{"formula": "tetragonal Rb2KTeH", "sg": "P4/mmm", "case": "+1% uniaxial strain along [100]", "xc": "SG4", "lowest optical phonon frequency at Γ (imaginary shown as negative) [cm-1]": 38.72, "average ε∞": 4.040, "polarization-averaged long-wavelength refractive index": 2.010}
{"formula": "tetragonal In2AlGaS4", "sg": "I-42m", "xc": "r2SCAN", "lowest optical phonon frequency at Γ (imaginary shown as negative) [cm-1]": 52.44}
{"formula": "rhombohedral VW4", "sg": "R-3m", "xc": "PBEsol", "lowest optical phonon frequency at Γ (imaginary shown as negative) [cm-1]": 165.1, "ab-plane electron-phonon resistivity at 300 K [uOhm cm]": 4.065, "ρph(300 K) along c [uOhm cm]": 4.458, "electron-phonon coupling parameter": 0.188, "300 K electron mean free path [nm]": 23.06}
{"formula": "stannite Cu2ZnGeS4", "sg": "I-42m", "case": "-1.5% biaxial strain in the (001) plane", "xc": "PBEsol", "lowest optical phonon frequency at Γ (imaginary shown as negative) [cm-1]": 80.33}
{"formula": "monoclinic Au2AgNiIn2", "sg": "C2", "case": "+3% biaxial strain in the (010) plane", "xc": "PBEsol", "lowest optical phonon frequency at Γ (imaginary shown as negative) [cm-1]": 35.65}
{"formula": "tetragonal HfGeS4", "sg": "I41/a", "xc": "r2SCAN", "lowest optical phonon frequency at Γ (imaginary shown as negative) [cm-1]": 85.31}
{"formula": "rhombohedral V3Co4Zn", "sg": "R-3m", "xc": "PBEsol", "lowest optical phonon frequency at Γ (imaginary shown as negative) [cm-1]": 133.7}
{"formula": "YPd2Ge2", "sg": "I4/mmm", "xc": "PET-OMAD-S (machine-learned potential)", "lowest optical phonon frequency at Γ (imaginary shown as negative) [cm-1]": 73.30}
{"formula": "monoclinic Y2TeSeF2", "sg": "C2/m", "case": "+1% biaxial strain in the (010) plane", "xc": "r2SCAN", "lowest optical phonon frequency at Γ (imaginary shown as negative) [cm-1]": 36.99}
{"formula": "CdZnSe2", "sg": "Pmc21", "xc": "r2SCAN", "lowest optical phonon frequency at Γ (imaginary shown as negative) [cm-1]": 37.17}
{"formula": "orthorhombic Ga3SbN2", "sg": "Cmc21", "xc": "PET-MAD-S 1.6 (machine-learned potential)", "lowest optical phonon frequency at Γ (imaginary shown as negative) [cm-1]": 73.37}
{"formula": "InSiTe3", "sg": "P-31m", "case": "-2.4% uniaxial strain along [1-100], other dimensions held", "xc": "r2SCAN+D3(BJ)", "lowest optical phonon frequency at Γ (imaginary shown as negative) [cm-1]": 38.94}
{"formula": "YAuOS", "sg": "Cmme", "xc": "MACE-MPA-0+D3(BJ) (machine-learned potential)", "lowest optical phonon frequency at Γ (imaginary shown as negative) [cm-1]": 46.84}
{"formula": "orthorhombic WAlO4", "sg": "Cmmm", "case": "+1.2% biaxial strain in the (010) plane", "xc": "PBEsol", "lowest optical phonon frequency at Γ (imaginary shown as negative) [cm-1]": 163.8}
{"formula": "rhombohedral InGaPSb", "sg": "R3m", "xc": "MACE-MPA-0 (machine-learned potential)", "lowest optical phonon frequency at Γ (imaginary shown as negative) [cm-1]": 34.16}
{"formula": "orthorhombic BaSrNi4", "sg": "Immm", "xc": "MACE-MPA-0 (machine-learned potential)", "lowest optical phonon frequency at Γ (imaginary shown as negative) [cm-1]": 73.18}
{"formula": "trigonal CdBeSSe", "sg": "P3m1", "xc": "PBEsol", "lowest optical phonon frequency at Γ (imaginary shown as negative) [cm-1]": 21.53}
{"formula": "hexagonal Sc2Ge", "sg": "P63/mmc", "xc": "PBEsol", "lowest optical phonon frequency at Γ (imaginary shown as negative) [cm-1]": 119.2}
{"formula": "hexagonal Nb2CSi", "sg": "P63/mmc", "xc": "PBEsol", "lowest optical phonon frequency at Γ (imaginary shown as negative) [cm-1]": 111.7}
{"formula": "B1 PbSe", "case": "-2.4% biaxial strain in the (110) plane", "xc": "r2SCAN", "lowest optical phonon frequency at Γ (imaginary shown as negative) [cm-1]": 18.94}
{"formula": "cubic Ca4Pt", "sg": "Pm-3m", "xc": "LDA", "lowest optical phonon frequency at Γ (imaginary shown as negative) [cm-1]": 61.63}
{"formula": "cubic Mg2GeO4", "sg": "Fd-3m", "case": "+1.5% uniaxial strain along [001]", "xc": "PBEsol", "lowest optical phonon frequency at Γ (imaginary shown as negative) [cm-1]": 198.7}
{"formula": "hexagonal CaMoN2", "sg": "P63/mmc", "xc": "r2SCAN", "lowest optical phonon frequency at Γ (imaginary shown as negative) [cm-1]": 117.8}
{"formula": "trigonal In2PSb", "sg": "P3m1", "xc": "MACE-MPA-0 (machine-learned potential)", "lowest optical phonon frequency at Γ (imaginary shown as negative) [cm-1]": 30.18}
{"formula": "tungstenite (WS2)", "sg": "P63/mmc", "xc": "r2SCAN+D3(BJ)", "lowest optical phonon frequency at Γ (imaginary shown as negative) [cm-1]": 25.99, "direction-averaged lattice contribution to the thermal conductivity at 300 K [W m-1 K-1]": 136.5, "basal-plane (⊥ c) lattice thermal conductivity at T = 300 K [W m-1 K-1]": 203.2, "lattice contribution to the c-axis thermal conductivity at 300 K [W m-1 K-1]": 3.336, "κl,avg (300 K, no isotope scattering) [W m-1 K-1]": 191.0, "measured": "thermal conductivity = 53 W/(m K) (bilayer), thermal conductivity = 124 W/(m K) (in the basal plane, 295 K), thermal conductivity = 2.9 W/(m K) (along c, 295 K, frequency-domain thermoreflectance)"}
{"formula": "tetragonal CsCd4Bi3", "sg": "P4/mmm", "xc": "PET-OMat-S (machine-learned potential)", "lowest optical phonon frequency at Γ (imaginary shown as negative) [cm-1]": -30.29}
{"formula": "Sn5Ge3", "sg": "P1", "xc": "r2SCAN", "lowest optical phonon frequency at Γ (imaginary shown as negative) [cm-1]": 49.05}
{"formula": "rhombohedral MgVI4", "sg": "R-3m", "case": "+1.2% uniaxial strain along [11-20]", "xc": "PET-OMat-S+D3(BJ) (machine-learned potential)", "lowest optical phonon frequency at Γ (imaginary shown as negative) [cm-1]": 14.35}
{"formula": "orthorhombic TaMoCoPt", "sg": "Pmmm", "xc": "PET-OMat-S (machine-learned potential)", "lowest optical phonon frequency at Γ (imaginary shown as negative) [cm-1]": 113.3}
{"formula": "monoclinic Cu2SiSTeSe", "sg": "P21", "xc": "r2SCAN", "lowest optical phonon frequency at Γ (imaginary shown as negative) [cm-1]": 53.15}
{"formula": "cubic W3Cr", "sg": "Fm-3m", "xc": "SevenNet-l3i5 (machine-learned potential)", "lowest optical phonon frequency at Γ (imaginary shown as negative) [cm-1]": 77.78}
{"formula": "trigonal SbS", "sg": "P-3m1", "case": "+1.5% shear strain between [11-20] and [0001]", "xc": "rVV10", "lowest optical phonon frequency at Γ (imaginary shown as negative) [cm-1]": 15.78}